Simulation summary

HISS+SOC gives orthorhombic BiF3 (space group Cmcm) a calculated band gap of 6.13 eV. r2SCAN+U gives Ba3Cr2PuO9 (space group P-3m1) an electrons per atom (filled shells, Pu 5f) of 4.8, a band centre from the valence band top (filled shells, Pu 5f) of -2.61 eV, an electrons per atom (filled shells, O 2p) of 5.0 and a band centre from the valence band top (filled shells, O 2p) of -2.85 eV. r2SCAN gives a (110)-oriented monoclinic Gd2Ti2O7 surface (space group C2/m) (O-terminated, with O and Gd beneath) an outer atoms move out from slab middle (O) of -0.01 Å. r2SCAN gives cubic Ti4Zn2O (space group Fd-3m) a permittivity at 633 nm (ε1) of 4.4 and a permittivity at 633 nm (ε2) of 21. WC predicts that a (110)-oriented monoclinic HfO2 surface (space group C2/m) (8.9 Å thick film) (remark: doubtful: it includes the strain energy of another functional's geometry) has a surface energy of 0.90 J/m2. LDA predicts that D023 ZrAl3 (space group I4/mmm) has a formation energy of -0.53 eV/atom. When ZrAl3 (I4/mmm) is measured, the formation enthalpy is -206.4 kJ/mol (D023 tetragonal (tI16), 298 K, solution calorimetry in liquid Al). r2SCAN predicts that V3C2 (space group R-3c) has a shear modulus of 130 GPa, a Young's modulus of 336 GPa, a Poisson ratio of 0.30, a density of 5.78 g/cm³, a hydrostatic bulk modulus of 274 GPa and a universal anisotropy index of 0.13. r2SCAN predicts that Pd7SnTe2 (space group I4/mmm) has an interband ε2 (3 eV) of 8.8 and an interband ε2 (5 eV) of 5.7. r2SCAN predicts that Fe5NiRh2 (space group I4/mmm) has a log moment slope with log volume of 0.39 and a hydrostatic bulk modulus of 198 GPa. r2SCAN gives SrRh2 (space group Fd-3m) a unscreened plasma energy of free electrons of 4.40 eV, a lowest plasmon of 9.31 eV, a plasmonic quality −ε1/ε2 at 633 nm of 0.71, a sunlight absorbed by an opaque piece of 33 %, a daylight through a 10 nm film of 27 % and a mean interband ε2 from 800 to 2500 nm of 49. r2SCAN predicts that Lu2Ti2O5Se2 (space group I4/mmm) has a shear modulus of 47.7 GPa, a Young's modulus of 115 GPa, a Poisson ratio of 0.20, a density of 6.68 g/cm³, a hydrostatic bulk modulus of 35.0 GPa and a universal anisotropy index of 6.2. r2SCAN+U ΔSCF, scaled to measurement predicts that trigonal Li6BaCa3P2N8 (space group P-3m1) (remark: in a strongly distorted host) has an estimated energy of Ce³⁺'s lowest 4f-5d absorption of 1.32 eV. r2SCAN+rVV10 gives Cmcm CrB(010) on R-3m Bi2Te3(0001) a shortest distance across of 2.45 Å and an interface dipole of -0.313 eV. r2SCAN predicts that YCoHfN3 (space group Pnma) has a calculated band gap of 0.00 eV. r2SCAN gives tetragonal Y5Ir4Au (space group P4/mmm) a formation energy of -0.89 eV/atom. r2SCAN predicts that tetragonal Y2AgAu3Ga4 (space group P-4m2) (remark: metallic, and in good metals electrons carry most of the heat) has a bulk over shear modulus of 3.57, a longitudinal sound speed of 3.88 km/s, a transverse sound speed of 1.75 km/s, a mean sound speed of 1.98 km/s, a Debye temperature of 219 K and a minimum lattice thermal conductivity of 0.57 W/(m K). r2SCAN + SOC predicts that monoclinic Al3AsTe3 (space group Cm) (remark: The undoped crystal's own electrons and holes change the coefficient by 10 μV/K or more up to 10¹⁹ per cm³ at 900 K, and the second set's often at heavier doping and lower temperature too. Those values hang on the gap, and on giving electrons and holes the same relaxation time. r2SCAN usually makes a gap too narrow. HSE06 gives these bands a gap of 1.13 eV) has a undoped Seebeck coefficient (best conducting, 600 K) of 234 μV/K, a undoped Seebeck coefficient (best conducting, 900 K) of 126 μV/K, a undoped Seebeck coefficient (second, 600 K) of -697 μV/K, a undoped Seebeck coefficient (second, 900 K) of -536 μV/K, a undoped Seebeck coefficient (third, 600 K) of -741 μV/K and a undoped Seebeck coefficient (third, 900 K) of -546 μV/K. r2SCAN+rVV10 predicts that monoclinic Ag2ZnIn2S5 (space group Cm) has a shear modulus of 17 GPa and a Young's modulus of 47 GPa. PET-OMat-S (machine-learned potential) predicts that tetragonal Ca3MgCu2 (space group P4/mmm) (ε_biax = -0.5% in the (100) plane) has a lowest optical phonon at the zone centre (negative if imaginary) of 67.97 cm⁻¹. HSE06 gives gallium at the zinc position in wurtzite-stannite Cu2ZnGeS4 (space group Pmn2_1) (25% Ga substitution) a calculated widest gap near the Fermi level of 1.270 eV and a calculated gap between filled and empty levels of 0.000 eV. Experiment gives undoped Cu2ZnGeS4 (wurtz-stannite, Pmn21) a band gap of 2.07 eV (indirect, E parallel to a, extrapolated to 0 K, polarised optical absorption). r2SCAN predicts that orthorhombic Ta11W (space group Cmmm) has a bulk modulus of 209 GPa. r2SCAN predicts that FrAsTeO6 (space group P312) has an energy above hull of 0.0 meV/atom, a density of 5.60 g/cm³ and a formation energy with spin-orbit coupling of -1.372 eV/atom. r2SCAN gives defect chalcopyrite ZnGa2Se4 (space group I-4) a formation energy of -0.77 eV/atom. r2SCAN gives an oxygen-site vacancy next to aluminum at the germanium position in α-quartz GeO2 (remark: a lower state of Al_Ge–v_O(+2) may be missing) a binding energy (positive if they attract) (Al_Ge(0) + v_O(+2) → Al_Ge–v_O(+2)) of 0.54 eV. PET-OMAD-S (machine-learned potential) gives NbTi2Ru3 (space group P4/mmm) a volume of 14.5 Å³/atom. r2SCAN gives orthorhombic La2SnO2S3 (space group Pnma) a highest polar longitudinal frequency of 519 cm-1. r2SCAN+rVV10 gives Fm-3m Au(100) on a Pm-3m KHgF3(100) substrate a shortest distance across of 2.25 Å and an interface dipole of -0.553 eV. r2SCAN predicts that rhombohedral TlScF6 (space group R-3) has a lowest optical phonon at the zone centre (negative if imaginary) of 106.0 cm⁻¹. r2SCAN predicts that a neutral bismuth-site vacancy in monoclinic Bi4Ti3O12 (Wyckoff position 2a at (0.45, 0.25, 0.74), Bi-rich limit) has a formation energy of 5.87 eV. r2SCAN predicts that tetragonal FePd12In3 (space group P4/mmm) has a magnetic moment of 0.00 μB/atom. r2SCAN+U predicts that orthorhombic Ba3CoRu2O9 (space group Cmcm) has a bulk over shear modulus of 2.18, a longitudinal sound speed of 5.37 km/s, a transverse sound speed of 2.87 km/s, a mean sound speed of 3.20 km/s, a Debye temperature of 399 K and a minimum lattice thermal conductivity of 1.1 W/(m K). r2SCAN0 predicts that IrSi23O47F (space group Amm2) has a formation energy of -2.85 eV/atom.